First-principles data

| compound | space group | system | functional | remark | mean atomic volume [Å^3/atom] | expt. |
|---|---|---|---|---|---|---|
| monoclinic AlB₂NSb₂ | Cm | - | r2SCAN meta-GGA | - | 15.8 | - |
| tetragonal ordered Y₂Mg₀.₅Zn₀.₅ | P4/mmm | - | r2SCAN meta-GGA | - | 28.1 | - |
| tetragonal ZrRh₂Pd | P4/mmm | - | WC | - | 15.3 | - |
| tetragonal Ti₂Nb₃Ni₅ | P4/mmm | - | PET-OMat-S (machine-learned potential) | - | 14.1 | - |
| TiSnPtSe6 | P312 | at 8 GPa | SCAN+rVV10 | - | 20.6 | - |
| tetragonal MgAg₂SnSe₄ | I4̄ | - | DFT (PBEsol) | - | 26.7 | - |
| rhombohedral Ti₆VZn₃Al₁₈ | R3̄ | - | r2SCAN meta-GGA | - | 15.2 | - |
| TiMo2Se2Te4 | P-6m2 | - | r2SCAN+rVV10 | - | 25.4 | - |
| Nb2V5Cu3 | Pmma | - | r2SCAN meta-GGA | - | 13.9 | - |
| LaNiGa | Pnma | - | r2SCAN meta-GGA | - | 19.6 | LaNiGa (P21/c): volume = 20.64 Å³/atom (diffraction) |
| Ta2Cr2AlC3 | P63/mmc | -1% biaxial strain in the (0001) plane | PET-OMat-S (machine-learned potential) | - | 11.4 | - |
| tetragonal Sr₂MnO₄ | I4/mmm | biaxial ε_∥ = +1.2%, (100) plane | SevenNet-l3i5 (machine-learned potential) | not the ground state | 13.6 | unstrained Sr2MnO4 (I4/mmm): volume = 12.80 Å³/atom (diffraction) |
| triclinic CsAlC₂S₃O₃ | P1 | - | PBEsol+D3(BJ) | - | 17.3 | - |
| tetragonal carbon dioxide | P4₂/mnm | at a pressure of 0.5 GPa | PET-OMat-S+D3(BJ) (machine-learned potential) | - | 14.3 | CO2 (Pa-3) at ambient pressure: volume = 14.82 Å³/atom (150 K, diffraction) |
| HfNi4Ir | F-43m | - | r2SCAN meta-GGA | - | 12.4 | - |
| TeSe2 | R-3m | - | r2SCAN+rVV10 | - | 28.0 | - |